Calculated properties

When Mg2Ni12P7 [P-6] is calculated with r2SCAN, the permittivity at 633 nm (ε1) is -2.4 and the permittivity at 633 nm (ε2) is 16.
When Ca2LaMg9 [R-3m] is calculated with r2SCAN, the quadrupole coupling size (La) is 7.64 MHz and the highest NQR line (La) is 1.64 MHz.
When a monoclinic Ir4Si5(100)/hexagonal ruthenium(0001) junction, lattice match 2 is calculated with r2SCAN+rVV10, the work of separation is 3.80 J/m², the shortest distance across is 2.31 Å and the contact potential is -0.433 eV.
We ran HSE06 + spin-orbit coupling on electrons in Ag2In2Se3S [C2] and found that its Seebeck coefficient at 300 K (doping 1e+18 per cm³) is -233 μV/K, its Seebeck coefficient at 300 K (doping 1e+19 per cm³) is -83 μV/K and its Seebeck coefficient at 300 K (doping 1e+20 per cm³) is -23 μV/K.
We ran HSE06 on Cr2Sn [I4/mmm] and found that its density of states within about 0.2 eV of the Fermi level is 0.513 states/eV per atom, its mean Fermi velocity is 4.410 10⁵ m/s, its shear modulus (Hill average) is 106.4 GPa, its Young's modulus (Hill average) is 270.2 GPa, its elastic constant C11 is 361.4 GPa and its elastic constant C12 is 101.4 GPa.
When KLi6RhO6 [R-3m] is calculated with r2SCAN, the states at the Fermi level per eV per atom of its element (Rh 4d) is 1.39 and the states at the Fermi level per eV per atom of its element (O 2p) is 0.20.
When Cr2Mn [I4/mmm] is calculated with r2SCAN, the bulk modulus is 92 GPa.
When Ca2RuSbO6 [P21/c] is calculated with r2SCAN, the bulk over shear modulus is 2.31, the longitudinal sound speed is 6.99 km/s, the transverse sound speed is 3.66 km/s, the mean sound speed is 4.09 km/s, the Debye temperature is 535 K and the minimum lattice thermal conductivity is 1.5 W/(m K).
When Rb2MgSnF6 [Fm-3m] is calculated with r2SCAN + spin-orbit coupling, the valence spin splitting is 0.00 meV, the valence spin splitting coefficient α is 0.00 eV Å, the conduction spin splitting is 0.00 meV and the conduction spin splitting coefficient α is 0.00 eV Å.
We ran r2SCAN on Fe2TaAl [P4/mmm] and found that its shear modulus is 115 GPa and its Young's modulus is 279 GPa.
We ran r2SCAN on RbK2PtO4 [I-4m2] and found that its distance to the next valence band of its spin is 0.25 eV.
We ran PBEsol on NiThO [Cmcm] and found that its density is 10.28 g/cm³, its energy above competing phases is 244 meV/atom and its states at Fermi level is 0.43 per eV per atom.
When Zr5Ni4P4 [I4/m] is calculated with r2SCAN, the states at the Fermi level per eV per atom of its element (Zr 4d) is 0.78, the states at the Fermi level per eV per atom of its element (Ni 3d) is 0.79 and the states at the Fermi level per eV per atom of its element (P 3p) is 0.19.
We ran r2SCAN on Ti4InC2S [P-6m2] and found that its absorption of a small sphere in water (400 to 700 nm) is 15 μm²/μm³ and its absorption of a small sphere in water (700 to 1350 nm) is 5.6 μm²/μm³.
We ran r2SCAN+rVV10 on LaAgSe2 [P-421m] and found that its elastic constant (C11) is 76.4 GPa, its elastic constant (C12) is 51.1 GPa, its elastic constant (C13) is 42.3 GPa, its elastic constant (C33) is 73.9 GPa, its elastic constant (C44) is 17.1 GPa and its elastic constant (C66) is 39.2 GPa.
When Ni3Ge2 [R-3m] is calculated with r2SCAN, the absorption of a small sphere in water (400 to 700 nm) is 19 μm²/μm³ and the absorption of a small sphere in water (700 to 1350 nm) is 3.4 μm²/μm³.
When AuCu4Ag2In2 [C2/m] is calculated with SOGGA, the volume is 15.1 Å³/atom.
We ran r2SCAN on cubic lead zirconate [Pm-3m] and found that its field gradient Vzz (Pb) is 0.00 ×10²¹ V/m², its field gradient Vzz (Zr) is 0.00 ×10²¹ V/m², its field gradient Vzz (O) is -3.09 ×10²¹ V/m², its field gradient's asymmetry (O) is 0.00, its quadrupole coupling size (O) is 1.91 MHz and its highest NQR line (O) is 0.574 MHz.
When a-Hf–La–Si–O (19.6 at.% Hf, 10.5 at.% La, 4.9 at.% Si and 64.9 at.% O) is calculated with r2SCAN with HSE06's shift (remark: a learned potential made the glass), the calculated Tauc gap is 5.709 eV and the refractive index at 633 nm is 1.997.
When Tl4PoBr2 [I-42d] is calculated with r2SCAN+rVV10, the band centre from the valence band top (filled shells, Br 4p) is -2.88 eV.
We ran r2SCAN on fluorite-type AuGa2 and found that its resistivity at 300 K is 10.0 μΩ cm. When it is measured, the resistivity is 13 μΩ cm (295 K, quoted from Jan et al.).
We ran r2SCAN on ScTiCu4GaAl [P4/mmm] and found that its nearest neighbours (Cu–Ga) is 2.59 Å, its nearest neighbours (Ti–Cu) is 2.59 Å, its nearest neighbours (Cu–Al) is 2.66 Å and its nearest neighbours (Sc–Cu) is 2.66 Å.
We ran r2SCAN on La2Ni4GaP3 [P-4m2] and found that its reflectance (450 nm) is 41 %, its reflectance (550 nm) is 44 %, its reflectance (633 nm) is 38 % and its reflectance (650 nm) is 38 %.
We ran r2SCAN on FeSi-type PdAl and found that its density of states within about 0.2 eV of the Fermi level is 0.256 states/eV per atom.